Calculated properties

At the DFT-r2SCAN level, AcYSe3 [Pnma, no. 62] shows a volume of 30 Å³/atom. At the DFT-PBE level, Ru4Co [R-3m] (-1.2% biaxial strain in the (0001) plane) shows a strain normal to the (0001) plane of 0.560 %. At the r2SCAN+rVV10 level, Cs2SiI6 [Fm-3m, no. 225] shows a density of 4.78 g/cm³, an energy above competing phases of 56 meV/atom and a cohesive energy of 2.64 eV/atom. Measurements on CaSiN2 (Pbca) find an optical gap of 4.5 eV (at an unstated temperature, by diffuse reflectance). According to DD-RSH-CAM, CaSiN2 [I-42d, no. 122] has a calculated band gap of 6.2 eV. At the DFT-r2SCAN level, Nb2MgO4 [Pm, no. 6] shows a net moment of 0.0 μB/atom. According to DFT-r2SCAN, SnIr2Mg2 [P4/mbm, no. 127] has a calculated band gap of 0.0 eV. At the DFT-PBE level, ErPdGe [Imm2] shows an energy of formation of -1.0 eV/atom. According to PBEsol+DMFT at 600 K with a fixed double counting, paramagnetic, MnLaSi [P4/nmm, no. 129] (double counting: fixed, kelvin: 600) has a paramagnet's gap by DMFT of 0.0 eV, a paramagnet's largest lasting local moment along one axis by DMFT of 3.2 μB and a largest instantaneous local moment along one axis by DMFT of 3.44 μB. According to DFT-r2SCAN, LaYCF [R3m] has a net moment of 0.0 μB/atom. At the DFT-PBEsol level, NbAs [I4_1md, no. 109] shows a shear modulus (Hill average) of 94.04 GPa, a Young's modulus (Hill average) of 239.8 GPa, an elastic constant C11 of 290.7 GPa, an elastic constant C12 of 155.1 GPa, an elastic constant C13 of 123.5 GPa and an elastic constant C33 of 232.7 GPa. At the DFT-PBEsol level, Bi2Mg2Cd [P-3m1, no. 164] shows a lowest optical phonon at the zone centre (negative if imaginary) of 44.57 cm⁻¹. At the DFT-r2SCAN level, Ga3ZnLi2 [R-3m, no. 166] shows a share of sunlight that a flat surface absorbs of 23 %, a plasmonic quality −ε1/ε2 at 300 nm of 0.97, a reflectance at 300 nm of 63 %, a transmittance of daylight through a film 10 nm thick of 16 % and a contrast of the reflectance between polarisations at 300 nm of 7 points.